## NbPd2 (I4/mmm)
DFT-r2SCAN results
ρλ product along the least favorable axis: 14.1 ×10⁻¹⁶ Ω m²

## BaAlCuS3 (Cmcm)
PET-MAD-S 1.6 (machine-learned potential) results
Voigt–Reuss–Hill shear modulus: 36.53 GPa
E_Hill: 92.55 GPa
Poisson's ratio from the Hill-averaged bulk and shear moduli: 0.267
longitudinal wave velocity of the polycrystalline aggregate: 5.070 km/s
S-wave velocity of the polycrystalline material: 2.859 km/s
Debye temperature (elastic): 348.4 K

## cesium magnesium phosphate (P2_1/c)
DFT-r2SCAN results
ω_LO,max: 1175 1/cm

## Y5RuCu4 (P4/mmm)
DFT-r2SCAN results
shear modulus μ: 38.8 GPa
Young's modulus E: 101 GPa
lateral contraction ratio ν: 0.29
D_calc: 6.46 g/cm³
K: 81.2 GPa
universal elastic anisotropy (A_U): 0.05

## CaRuIn4 (Cmcm)
DFT-r2SCAN results
interband contribution to ε_2 at 0.5 eV: 101
interband contribution to ε_2 at 0.75 eV: 58
interband contribution to ε_2 at 1 eV: 42
interband contribution to ε_2 at 1.25 eV: 29
interband contribution to ε_2 at 1.5 eV: 22
interband contribution to ε_2 at 2 eV: 18

## LuYO2(O2) (Cm), Lu vacancy
r2SCAN with HSE06 band edges results
remark: further charges may be stable
free-to-bound emission linewidth at room temperature (electron capture in charge state -2): 0.82 eV

## Cu3Au-type MnZn3
DFT-HSE06 results
remark: not the ground state
cell volume per atom: 15.0 Å^3/atom
experiment: volume 14.38 Å³/atom (diffraction)

## SrPd3Zn2 (P6/mmm)
DFT-r2SCAN results
hyperbolic bandwidth: 0.12 eV
absorptive part ε_2 of the interband dielectric function averaged from 800 to 2500 nm: 16

## Pb2AuI7 (P-1)
r2SCAN+rVV10 results
K/G: 1.91
longitudinal wave speed c_L: 2.14 km/s
speed of sound (transverse waves): 1.19 km/s
v_m: 1.32 km/s
Debye temperature θ_D: 117 K
minimum lattice thermal conductivity: 0.22 W/m-K

## Y6CN2 (C2/m)
r2SCAN+rVV10 results
Y 4d PDOS at E_F (states/eV/Y atom): 0.63
C 2p PDOS at E_F (states/eV/C atom): 0.12
N 2p PDOS at E_F (states/eV/N atom): 0.049

## Sn2BiSb (R-3m), 121Sb Mössbauer resonance
r2SCAN+rVV10 results
Sb isomer shift relative to InSb: -1.37 mm/s
nuclear quadrupole coupling constant of antimony: 0.20 mm/s
antimony electric field gradient (V_zz): -0.46 ×10²¹ V/m²
electric field gradient asymmetry η at the antimony nucleus: 0.00

## Sr2ScPt4Zn3 (P-4m2)
DFT-r2SCAN results
interband contribution to ε_2 at 0.5 eV: 52
interband contribution to ε_2 at 0.75 eV: 36
interband contribution to ε_2 at 1 eV: 27
interband contribution to ε_2 at 1.25 eV: 30
interband contribution to ε_2 at 1.5 eV: 28
interband contribution to ε_2 at 2 eV: 14

## Mg5WRh6 (Immm)
DFT-r2SCAN results
reflectance at a wavelength of 450 nm: 56 %
reflectance at a wavelength of 550 nm: 56 %
reflectance at a wavelength of 633 nm: 55 %
reflectance at a wavelength of 650 nm: 55 %

## YAl7N8 (Cm), 300 K
DFT-r2SCAN results
median mean free path (MFP) of heat-conducting phonons: 120 nm
median group speed of heat-conducting phonon modes: 4.6 km/s
median heat-carrier lifetime: 27 ps

## Ge3As2Se6 (R-3m)
r2SCAN+rVV10 results
D_calc: 5.67 g/cm³
energy relative to the most stable decomposition products: 107 meV atom⁻¹
cohesive energy (E_coh): 3.26 eV per atom

## zinc-blende indium arsenide (F-43m)
r2SCAN+rVV10 results
cell volume per atom: 28.1 Å^3/atom
experiment: volume 27.79 Å³/atom (diffraction)

## In0.1875Ga0.8125As–GaAs0.8125Sb0.1875 heterointerface, (001) orientation, at the in-plane lattice constant of In0.5Ga0.5P
HSE06 + SOC results
CBO (GaAs0.8125Sb0.1875 relative to In0.1875Ga0.8125As): 0.180 eV
VBO (In0.1875Ga0.8125As relative to GaAs0.8125Sb0.1875): -0.226 eV
calculated energy gap of In0.1875Ga0.8125As: 1.030 eV
calculated energy gap of GaAs0.8125Sb0.1875: 0.984 eV

## Ta3WRu (Cmcm)
DFT-r2SCAN results
D_calc: 16.58 g/cm³
energy relative to the most stable decomposition products: -19 meV atom⁻¹
cohesive energy (E_coh): 7.93 eV per atom
N(E_F): 0.28 per eV per atom

## A15 Nb3Au, (110) in-plane biaxial strain of +1%, no out-of-plane cell relaxation
PET-MAD-S 1.6 (machine-learned potential) results
lowest zone-center optical phonon frequency (negative if imaginary): 43.13 1/cm

## Sc2HfN2(10-11) surface (R-3m), top layer Sc, then N and Hf
DFT-r2SCAN results
half the trace of the surface stress tensor (tensile positive): 1.6 N/m

## ordered RhBiSe0.75S0.25 (R3)
DFT-PBEsol results
remark: doubtful: the gap is so narrow that the bands may be inverted
m_e*: 0.34 m0

## ZnSnBr4 (C2/c)
r2SCAN+rVV10 results
⟨V_Bader⟩(Zn): 13.6 Å³
⟨V_Bader⟩(Sn): 25.8 Å³
⟨V_Bader⟩(Br): 37.7 Å³

## LaZnSi (I-4m2)
DFT-PBEsol results
lowest zone-center optical phonon frequency (negative if imaginary): 100.8 1/cm
phonon contribution to the basal-plane electrical resistivity at room temperature: 71.98 μΩ-cm
c-axis resistivity due to electron-phonon scattering at room temperature: 52.33 μΩ-cm
λ_e-ph: 0.507
300 K electron mean free path: 4.818 nm

## CaMg2SbN (P4/mmm), at 300 K
DFT-r2SCAN results
median mean free path (MFP) of heat-conducting phonons: 11 nm
median group speed of heat-conducting phonon modes: 3.1 km/s
median heat-carrier lifetime: 3.9 ps

## ordered In0.8Ga0.2 (I4/m), start: r²SCAN
G0W0 from r2SCAN results
G0W0 quasiparticle lifetime of electrons 2 eV above the Fermi level: 16.4 fs
electron IMFP at 2 eV (G0W0): 25.8 nm
quasihole lifetime at 2 eV from one-shot GW: 10.5 fs
inelastic scattering length of holes at 2 eV in the G0W0 approximation: 13.5 nm
electron IMFP at 5 eV (G0W0): 3.7 nm

## zirconium trisulfide (Cmcm), P substitutional on S (PS), 8g position, fractional coordinates 0.2, 0.91, 0.25, growth environment where the defect forms most readily
r2SCAN+rVV10 with HSE06 band edges results
defect formation energy with E_F halfway between the VBM and CBM: 1.50 eV

## AgCuSb2Se4 (C2), at 300 K
r2SCAN+rVV10 results
lattice thermal conductivity (k_L): 0.71 W/m-K
κ_L (isotopically pure): 0.71 W/m-K
lattice thermal conductivity κ_L for 100 nm grains: 0.62 W/m-K
phononic thermal diffusivity: 0.43 mm²/s
constant-volume volumetric heat capacity ρc_v: 1.64 MJ/(m³ K)
heat-capacity-weighted mean anharmonic linewidth relative to frequency (%): 6.6

## zinc orthotitanate (C2)
r2SCAN + SOC results
spin splitting ΔE_VB: 0.00 meV
energy separation of the spin-split conduction bands: 0.00 meV

## V5W4Al (P4/mmm)
DFT-r2SCAN results
shortest V–W distance: 2.60 Å
shortest V–Al distance: 2.67 Å

## Ba3PbFe2O9 (P-3m1)
r2SCAN+U results
magnetisation μ_0M: 0.46 T
spin polarization P at the Fermi energy: 95 %

## FeTi2(PO4)3 (R-3c)
r2SCAN+U results
formation energy per atom: -2.68 eV per atom

## LaPdPb (P-62m)
DFT-r2SCAN results
optical dielectric constant (real part, 633 nm): 0.17
Im(ε) at 633 nm: 20